DFT results

At the DFT-r2SCAN level, Rh2(SeO3)3 (space group P63/m) shows a 1D u_rms(Rh) at 298 K of 0.082 Å, a 1D u_rms(Se) at 298 K of 0.086 Å and a 1D u_rms(O) at 298 K of 0.107 Å. According to r²SCAN+rVV10 with HSE06 band edges, a Sb self-interstitial in ordered Ga0.75Al0.25Sb (space group P-43m, no. 215) has a number of unpaired electrons in the +1 charge state of 0.00, a number of unpaired electrons in the 0 charge state of 1 and a number of unpaired electrons in the -1 charge state of 0.00. According to r²SCAN+U, Ca2Mn2Si4O11(OH)4·2H2O (space group C2, no. 5) has a modulus of rigidity (G) of 45.2 GPa, a Young's modulus (Y) of 114 GPa, a Poisson's ratio σ of 0.26, a crystal density of 2.87 g/cm^3, a hydrostatic bulk modulus of 75.9 GPa and a universal anisotropy factor A_U of 0.40. When Ca2Mn2Si4O11(OH)4(H2O)2 (ruizite) is measured, the density is 2.89 g/cm³ (calculated from X-ray cell). At the DFT-r2SCAN level, paracelsian (barium aluminosilicate) shows an elastic modulus c11 of 128 GPa, an elastic modulus c12 of 52.9 GPa, an elastic modulus c13 of 56.2 GPa, an elastic modulus c22 of 144 GPa, an elastic modulus c23 of 47.3 GPa and an elastic modulus c33 of 88.6 GPa. At the r²SCAN with HSE06 band edges level, N incorporated on the S sublattice in S5 Th2 (space group Pbcn, no. 60) (Wyckoff 8d, x = 0.1, y = 0.4, z = 0.15) (remark: further charges may be stable) shows a (3+/1+) CTL above the VBM of 0.10 eV, a (3+/1+) CTL below the CBM of 2.64 eV, a (1+/0) CTL above the VBM of 0.28 eV, a (1+/0) CTL below the CBM of 2.46 eV, a (0/1−) CTL above the VBM of 0.67 eV and a (0/1−) CTL below the CBM of 2.06 eV. At the DFT-r2SCAN level, Cl3 H4 N1 Pd1 (space group P-4m2, no. 115) shows a total magnetic moment per atom of 0.00 μ_B/atom. At the DFT-HSE06 level, RhPS (space group P213) shows a theoretical minimum vertical gap between the valence and conduction bands of 2.49 eV and a theoretical SOC-corrected band gap of 2.23 eV. According to PET-OMAD-S (machine-learned potential), Al4 In1 N2 P3 (space group R3m, no. 160) has a bulk elastic modulus of 98 GPa. According to DFT-r2SCAN, Al1 Y1 (space group Pm-3m, no. 221) has a CIELAB lightness L* of 83, a CIELAB a* of -1, a colour coordinate b* of 3 and a C* of 3. According to DFT-r2SCAN, Ag3 Au2 Mg3 (space group Pmmm, no. 47) has a bulk elastic modulus of 89 GPa. According to DFT-PBEsol, the (100) face of Nb2 Si2 Ta1 (space group P4/mbm, no. 127) (13.4 Å thick layer) has a vacuum work function of 4.34 eV. According to r²SCAN+rVV10, N2 Ni1 S2 (space group C2/m, no. 12) has a V_zz(Ni) of 1.00 ×10²¹ V/m², a Ni quadrupolar asymmetry parameter η_Q of 0.08, a Ni quadrupolar coupling constant C_Q (absolute value) of 3.93 MHz, a Ni NQR frequency ν_NQR (highest line) of 1.97 MHz, a V_zz(N) of -11.5 ×10²¹ V/m² and a N quadrupolar asymmetry parameter η_Q of 0.01. According to DFT-r2SCAN, Co1 Hf3 Se6 (space group R-3, no. 148) has an elastic modulus c11 of 133 GPa, an elastic modulus c12 of 29.2 GPa, an elastic modulus c13 of 29.9 GPa, an elastic modulus c33 of 96.5 GPa, an elastic modulus c44 of 35.0 GPa and an elastic modulus c14 of -0.3 GPa. According to DFT-r2SCAN, Ca3 Li1 O6 Sb1 (space group R-3c, no. 167) has a mean vibrational wavenumber of the Li sublattice of 278 cm^-1, a mean vibrational wavenumber of the Ca sublattice of 220 cm^-1, a mean vibrational wavenumber of the Sb sublattice of 252 cm^-1 and a mean vibrational wavenumber of the O sublattice of 395 cm^-1. At the DFT-r2SCAN level, C9 Fe4 La7 (space group C2/m, no. 12) shows a modulus of rigidity (G) of 44.6 GPa, a Young's modulus (Y) of 115 GPa, a Poisson's ratio σ of 0.29, a crystal density of 6.34 g/cm^3, a hydrostatic bulk modulus of 92.5 GPa and a universal anisotropy factor A_U of 1.4. According to DFT-r2SCAN, lanthanum trialuminide (space group P63/mmc, no. 194) has a nearest-neighbour spacing d(Al–Al) of 2.73 Å and a d_NN(La–Al) of 3.28 Å. At the DFT-r2SCAN level, Ge2 Mn1 Zr2 (space group P4/mbm, no. 127) shows a V_zz(Zr) of -2.24 ×10²¹ V/m², a Zr quadrupolar asymmetry parameter η_Q of 0.78, a Zr quadrupolar coupling constant C_Q (absolute value) of 9.54 MHz, a Zr NQR frequency ν_NQR (highest line) of 2.62 MHz, a V_zz(Mn) of -1.13 ×10²¹ V/m² and a Mn quadrupolar asymmetry parameter η_Q of 0.00. At the DFT-r2SCAN level, CB4Cl6O (space group R3m) (+4.5% shear strain between [0001] and [11-20]) (remark: doubtful: the result may have an error that comes from the set-up or the analysis) shows an electron effective mass m* of 3.07 m0. According to r²SCAN+rVV10 with HSE06 band edges, S incorporated on the F sublattice in barium hexafluoroantimonate (space group P-1, no. 2) (atomic position 2i: 0.24, 0.4, 0.55) (remark: further charges may be stable) has a (0/1−) CTL above the VBM of 5.79 eV and a (0/1−) CTL below the CBM of 1.60 eV. According to DFT-r2SCAN, C2 Ga1 Ge1 Nb4 (space group P-6m2, no. 187) has a bare intraband plasma frequency ħω_p of 4.17 eV, a minimum principal-axis bare plasma energy ħω_p,min of 2.82 eV, a lowest plasmon energy ħω_pl of 21.14 eV, a total solar absorptance of an opaque surface of 44 %, a visible light transmission (VLT) through a 10 nm film of 25 % and a width of the hyperbolic region of 0.00 eV. According to DFT-r2SCAN, C6 Hf5 Zr1 (space group C2/m, no. 12) has a bulk elastic modulus of 243 GPa. At the CHGNet 0.3.0 (machine-learned potential) level, lithium nickel oxide (space group C2/c, no. 15) shows a V/N of 9.2 Å³/atom. According to r²SCAN + SOC, Br2 I1 O1 Rb5 (space group Immm, no. 71) has a valence-band spin-splitting energy of 0.00 meV, a spin-splitting coefficient α_VB of 0.00 eV Å, a spin-splitting energy ΔE (CB) of 0.00 meV and a conduction band spin splitting parameter α_c of 0.00 eV Å. At the GAM level, scandium phosphate (space group Cmcm, no. 63) shows a V/N of 12.2 Å³/atom. Measurements on ScPO4 (I41/amd) find a volume of 10.50 Å³/atom (diffraction). According to DFT-r2SCAN, Mg2 Sc1 Zn6 (space group P6/mmm, no. 191) has a wavelength of the reflectance dip of 480 nm and a reflectance at the dip of 61 %. According to DFT-r2SCAN, Tm2ZnS4 (space group Pnma) (at 600 K) has a frequency at 50% cumulative lattice thermal conductivity of 31 cm^-1 and a frequency at 90% cumulative lattice thermal conductivity of 72 cm^-1. According to r²SCAN+rVV10 with HSE06 band edges, Mn on In's site in AgCd2InS4 (space group I-42m) (in the growth that favours it most) has a formation energy E_f of the defect with charge -1 for a Fermi level at the top of the valence band of 1.41 eV. According to DFT-r2SCAN, Ca1 Ga1 In1 Pt1 (space group C2/m, no. 12) has a 5d-projected electron count per Pt site in the occupied bands of 9.1, a band center ε_5d − E_F of occupied Pt states of -3.53 eV, a 5s-projected electron count per In site in the occupied bands of 1.2, a band center ε_5s − E_F of occupied In states of -5.82 eV, a 5p-projected electron count per In site in the occupied bands of 2.4 and a band center ε_5p − E_F of occupied In states of -2.99 eV. At the DFT-r2SCAN level, La3Al5O12 garnet shows a Raman shift of the strongest line of 380 cm^-1, a Raman peak area percent (strongest line) of 16, a Raman efficiency (strongest line) of 15 ×10⁻⁹ per cm per sr, a total Raman scattering efficiency of 99 ×10⁻⁹ per cm per sr and an orientationally averaged clamped-ion permittivity of 3.56. At the optB88-vdW level, rhombohedral antimony telluride (space group R-3m, no. 166) (shear strain of +1.2% between the [11-20] and [1-100] directions) shows a theoretical E_g of 0.15 eV. Experiment gives unstrained Sb2Te3 (rhombohedral tetradymite-type, R-3m) a band gap of 0.26 eV (4.2 K, tunnelling spectroscopy). According to DFT-r2SCAN, Ir1 Ni1 Sc3 (space group Pmmn, no. 59) has a maximum ρλ over the transport axes of 19.8 ×10⁻¹⁶ Ω m². According to HSE06 + SOC, free carriers (electrons) in Pb6 S5 (space group C2/m, no. 12) has a thermoelectric power (TEP) at 600 K with doping of 1e+18 per cubic centimetre of -15 uV/K, a thermoelectric power (TEP) at 600 K with doping of 1e+19 per cubic centimetre of -17 uV/K, a thermoelectric power (TEP) at 600 K with doping of 1e+20 per cubic centimetre of -35 uV/K and a thermoelectric power (TEP) at 600 K with doping of 1e+21 per cubic centimetre of -63 uV/K.